cristobalite-like GeSe2 [I-42d]
functional: r²SCAN and r²SCAN+rVV10
largest electro-optic tensor element r$_{ij}$: 7.74 pm/V
max. electro-optic FOM (n³r): 142 pm/V
maximum n³r/ε with ε along the applied field: 14.8 pm/V

CO2 [P42/mnm]
functional: rVV10
remark: doubtful: two programs disagree under rVV10
V/N: 14.0 Å^3/atom
experiment: CO2 (Pa-3): volume 14.82 Å³/atom (150 K, diffraction)

β-manganese(IV) oxide [P4$_{2}$/mnm]
functional: r²SCAN+U
mean atoms-in-molecules (AIM) charge on Mn: 2.07 e
mean atoms-in-molecules (AIM) charge on O: -1.03 e

Y2CoF8 [C2/m]
functional: r²SCAN+U
average cobalt spin moment with its induced spin polarisation included: 3 μB

ZnTl$_{2}$SnP$_{4}$ [I-42m]
functional: HISS
calculated direct band gap: 1.050 eV

BaRu$_{4}$Sn$_{6}$ [I-42m]
functional: r²SCAN
DOS at the Fermi level: 0.53 per eV per atom

Mg$_{2}$Pt$_{3}$Sb [R-3m]
functional: r²SCAN
absorptive part of the interband relative permittivity at 0.5 eV: 40
absorptive part of the interband relative permittivity at 0.75 eV: 40
absorptive part of the interband relative permittivity at 1 eV: 31
absorptive part of the interband relative permittivity at 1.25 eV: 26
absorptive part of the interband relative permittivity at 1.5 eV: 22
absorptive part of the interband relative permittivity at 2 eV: 20

CaSeO4 [Cmce]
functional: r²SCAN
upper limit of the phonon spectrum: 956 1/cm
highest longitudinal-optic mode frequency at the Brillouin zone centre: 956 1/cm
phonon band center: 389 1/cm
Debye temperature from the mean phonon frequency: 746 K
width of the largest phonon bandgap: 351 1/cm
zero-point vibrational energy (ZPVE): 72.3 meV atom⁻¹

Cs$_{2}$BeSe$_{2}$ [Cmmm]
functional: r²SCAN+rVV10 shifted to the HSE06 gap
index of refraction for a-polarized light (589 nm): 2.18
n$_{b}$(589 nm): 1.95
n$_{c}$(589 nm): 1.94

FeIn$_{2}$AlO$_{6}$ [P-6m2]
functional: r²SCAN+U
energy lowering from the most stable collinear to a spiral spin structure: 14.0 meV per magnetic atom
spin rotation per unit length along the spiral propagation direction: 742 ° per nm
spin-spiral period: 5 angstrom
angular deviation δθ from collinearity for the nearest twisted spin pair in the magnetic spiral: 60 °

Sc4ZrP5 [Immm]
functional: r²SCAN
bulk modulus: 111 GPa

GaInO$_{3}$ [R3m]
functional: HSE
calculated bandgap energy: 1.88 eV
experiment: GaInO3 (β-Ga2O3 type, C2/m): band gap 3.3 eV (approximate)

TlUSbO$_{6}$ [Imma]
functional: r²SCAN
energy separation between the two highest valence bands: 0.03 eV

zinc phosphide (101) (P4$_{2}$/nmc)/aluminum fluoride (0001) (R-3c)
functional: r²SCAN+rVV10
work of separation W$_{sep}$: 0.319 J/m2
shortest interfacial contact distance: 2.20 angstrom
interface dipole: -1.11 eV

germanium disulphide [I-42d], point defect Co$_{Ge}$
functional: r²SCAN with HSE06 band edges
zero-phonon line for electron capture in charge state 0: 2.36 eV
lattice reorganization energy λ (e⁻ capture, initial q = 0): 0.41 eV
mean energy of the phonons coupled to electron capture by a center of charge 0: 40 meV
lower limit on the Huang–Rhys factor for electron capture by a center of charge 0: 10.2
classical barrier for electron capture by multiphonon emission at a center of charge 0: 2.33 eV
E$_{em}$ (radiative e⁻ capture, initial charge 0): 1.95 eV

SrPd$_{2}$GaSb [P4/nmm]
functional: r²SCAN
unscreened plasma energy of the conduction electrons: 4.54 eV
minimum Drude plasma frequency over polarization directions: 4.26 eV
lowest plasmon energy ħω_pl: 12.89 eV
negative of the ratio of the real to the imaginary part of the permittivity at 633 nm: 0.81
solar absorptance α$_{s}$ (opaque): 38 %
light transmittance τ$_{v}$ of a 10 nm layer: 45 %

MgGeP [R-3m]
functional: r²SCAN
solar absorptance α$_{s}$ (opaque): 68 %
light transmittance τ$_{v}$ of a 10 nm layer: 61 %
width of the hyperbolic region: 0.00 eV
mean imaginary part of the interband dielectric function from 800 to 2500 nm: 6.8

ScRuSbO$_{6}$ [P4$_{2}$nm]
functional: r²SCAN
single-axis rms displacement u$_{rms}$ (Sc, 298 K): 0.064 angstrom
single-axis rms displacement u$_{rms}$ (Ru, 298 K): 0.050 angstrom
single-axis rms displacement u$_{rms}$ (Sb, 298 K): 0.052 angstrom
single-axis rms displacement u$_{rms}$ (O, 298 K): 0.073 angstrom

ZrCo3Si2 [P6/mmm]
functional: r²SCAN
second-order elastic constant C$_{33}$: 462.2 GPa
second-order elastic constant C$_{44}$: 132.0 GPa
Poisson's ratio (Voigt–Reuss–Hill average): 0.231
polycrystalline longitudinal sound velocity: 7.589 km/s
polycrystalline shear wave velocity: 4.488 km/s
Debye characteristic temperature from elastic data: 636.6 K

Y$_{6}$GaTe$_{5}$ [C2/m], point defect La$_{Y}$ (site 1 of 2), 1 of 18 replaced
functional: r²SCAN
N(E) within ~0.4 eV of E$_{F}$: 0.420 states/eV per atom

Sc4Pt3Ga [R-3m]
functional: r²SCAN
unscreened plasma energy of the conduction electrons: 4.56 eV
minimum Drude plasma frequency over polarization directions: 3.75 eV
lowest plasmon energy ħω_pl: 13.03 eV
negative of the ratio of the real to the imaginary part of the permittivity at 633 nm: 0.49
solar absorptance α$_{s}$ (opaque): 40 %
light transmittance τ$_{v}$ of a 10 nm layer: 50 %

molybdenum digermanide [Pnma]
functional: r²SCAN
rms displacement of Mo along the a axis at 298 K: 0.051 angstrom
square root of the b-axis mean-square displacement of Mo at 298 K: 0.051 angstrom
Mo c-axis RMS displacement at 298 K: 0.048 angstrom
rms displacement of Ge along the a axis at 298 K: 0.062 angstrom
square root of the b-axis mean-square displacement of Ge at 298 K: 0.062 angstrom
Ge c-axis RMS displacement at 298 K: 0.064 angstrom

K3Pt2S4 [Cmcm]
functional: r²SCAN+rVV10
principal EFG component V$_{zz}$ at the S site: -6.71 ×10²¹ V/m²
EFG asymmetry parameter η at the S site: 0.72
magnitude of C$_{Q}$(S): 11.3 MHz
highest ν$_{NQR}$(S): 6.11 MHz

TaPd$_{2}$Te$_{3}$ [P2$_{1}$/m]
functional: r²SCAN+rVV10
product of resistivity and electron mean free path along the least favourable axis: 193 ×10⁻¹⁶ Ω m²

Hf$_{7}$ZrO$_{16}$ [P-1]
functional: r²SCAN
single-axis rms displacement u$_{rms}$ (Hf, 0 K): 0.026 angstrom
single-axis rms displacement u$_{rms}$ (Zr, 0 K): 0.031 angstrom
single-axis rms displacement u$_{rms}$ (O, 0 K): 0.052 angstrom

TaNb$_{2}$MoCo$_{2}$ [Fmm2]
functional: r²SCAN
bulk modulus: 234 GPa

Ti$_{4}$CN$_{3}$ [R-3m]
functional: r²SCAN
ρ$_{calc}$: 5.29 g/cc
ΔE vs. competing phases: 11 meV atom⁻¹
cohesion energy: 6.80 eV per atom
N(E$_{F}$): 0.35 per eV per atom

Rh2PtSn2 [Cmc21]
functional: r²SCAN
400–700 nm absorption cross section per volume of a sphere in water in the small-particle limit: 15 μm²/μm³
700–1350 nm absorption cross section per volume of a sphere in water in the small-particle limit: 5.0 μm²/μm³

Ag$_{2}$SnSeS$_{2}$ [Cmc2$_{1}$]
functional: HSE06 + SOC
thermopower of the undoped material at 600 K assuming DOS-proportional scattering: -846 μV/K
thermopower of the undoped material at 900 K assuming DOS-proportional scattering: -549 μV/K

calcite-type VBO3 [R-3c], temperature: 300
functional: HSE
remark: without scattering by spins
κ$_{L}$ along the highest-κ$_{L}$ direction (BTE, HSE06, 300 K): 34.55 W/(m K)
mean phonon thermal conductivity κ$_{ph}$ at 300 K for isotopically pure material (Boltzmann transport, HSE06): 34.07 W/(m K)
lattice thermal conductivity κ$_{a}$ at 300 K (Boltzmann transport, HSE06 hybrid functional): 34.55 W/(m K)
κ$_{ph}$,b (300 K, HSE06 BTE): 34.55 W/(m K)
HSE06 lattice thermal conductivity κ$_{lat}$ in the c direction at 300 K from the phonon Boltzmann equation: 32.16 W/(m K)

cadmium sulfide (100) (F-43m)/magnesium germanium phosphide (001) (I-42d)
functional: r²SCAN+rVV10
shortest interfacial contact distance: 2.34 angstrom

(20-25)-oriented alpha-Na$_{2}$Ti$_{3}$Cl$_{8}$ surface
functional: r²SCAN
remark: may be polar
E$_{surf}$: 0.37 J/m2